{"compound": "monoclinic Ag3RhBr2F6", "space_group": "C2/m, No. 12", "method": "DFT-HSE06", "computed band gap [eV]": 0.00}
{"compound": "CdAs2", "space_group": "I4122", "method": "r2SCANh", "computed band gap [eV]": 1.06, "observed": "band gap 1.0 eV (298 K)"}
{"compound": "trigonal Hf4S3Se2Te3", "space_group": "P3m1, No. 156", "method": "DFT-HSE06", "computed band gap [eV]": 0.00}
{"compound": "AlS", "space_group": "P63/mmc", "method": "sX-LDA", "computed band gap [eV]": 1.87}
{"compound": "CaZnBr2", "space_group": "R-3m", "system": "on the lattice of CaHgBr2", "method": "DFT-HSE06", "computed band gap [eV]": 2.95}
{"compound": "BaSr2Ge4Se", "space_group": "I4/mcm", "method": "DFT-HSE06", "computed band gap [eV]": 0.88}
{"compound": "rhombohedral NbAl5", "space_group": "R-3c, No. 167", "method": "DFT-r2SCAN", "computed band gap [eV]": 0.00}
{"compound": "tetragonal Cs3Pu2O7", "space_group": "I4/mmm, No. 139", "method": "DFT-HSE06", "computed band gap [eV]": 0.00}
{"compound": "AsSeCl", "space_group": "P3m1", "method": "r2SCAN+rVV10", "computed band gap [eV]": 1.30}
{"compound": "rhombohedral Rb2KCu3Sb2", "space_group": "R-3m, No. 166", "method": "vdW-DF3-opt2", "computed band gap [eV]": 1.23}
{"compound": "monoclinic Cs2LuF5", "space_group": "C2/m, No. 12", "method": "DFT-HSE06", "computed band gap [eV]": 8.65}
{"compound": "tetragonal Fe2TlS2(100) surface", "space_group": "I4/mmm, No. 139", "system": "7.3 Å film", "method": "DFT-PBEsol", "computed band gap [eV]": 0.00}
{"compound": "triclinic Ca2(O2)F2", "space_group": "P-1, No. 2", "method": "DFT-HSE06", "computed band gap [eV]": 5.57}
{"compound": "cubic Na2MgRuH6", "space_group": "Fm-3m, No. 225", "method": "DFT-HSE06", "computed band gap [eV]": 2.71}
{"compound": "tetragonal KLiMnS2", "space_group": "I-4m2, No. 119", "method": "DFT-r2SCAN", "computed band gap [eV]": 2.44}
{"compound": "triclinic Cu2MnBr8", "space_group": "P-1, No. 2", "method": "r2SCAN+U+rVV10", "computed band gap [eV]": 0.53}
{"compound": "RbKBr2F2", "space_group": "Cmcm", "system": "+3% biaxial strain in the (100) plane", "method": "MS2", "computed band gap [eV]": 2.55}
{"compound": "rhombohedral TlLaS2", "space_group": "R-3m, No. 166", "method": "DFT-HSE06", "computed band gap [eV]": 2.58}
{"compound": "Zr3Hf2NbN6", "space_group": "P3m1", "method": "DFT-HSE06", "computed band gap [eV]": 0.00}
{"compound": "orthorhombic Cs2NaTlAs2", "space_group": "Ibam, No. 72", "method": "r2SCAN+rVV10", "computed band gap [eV]": 0.85}
{"compound": "orthorhombic B4P2AsSb", "space_group": "Pmm2, No. 25", "system": "at 5 GPa", "method": "DD-r2SCANH", "computed band gap [eV]": 1.29}
{"compound": "AlB2-type tungsten diboride", "system": "no spin", "method": "DFT-r2SCAN", "computed band gap [eV]": 0.00, "observed": "WB2 (P63/mmc): band gap 0 eV (metallic, no gap)"}
{"compound": "tetragonal Sc2Cu2Zn(100) surface", "space_group": "P4/mbm, No. 127", "system": "3.5 Å film", "method": "mBEEF", "computed band gap [eV]": 0.00}
{"compound": "monoclinic Ag3MoI2Br6", "space_group": "C2/m, No. 12", "method": "r2SCAN+U+rVV10", "computed band gap [eV]": 0.00}